First-principles data

1. L-SbOF in Pnma: r²SCAN+rVV10 atomic volume 16 Å3/atom [measured: volume = 16.62 Å³/atom (diffraction)]
2. NaCl-type lithium hydride: PBEsol, at 300 K with vibrations, on the crystal relaxed again in that atomic volume 9 Å3/atom [measured: volume = 8.45 Å³/atom (diffraction)]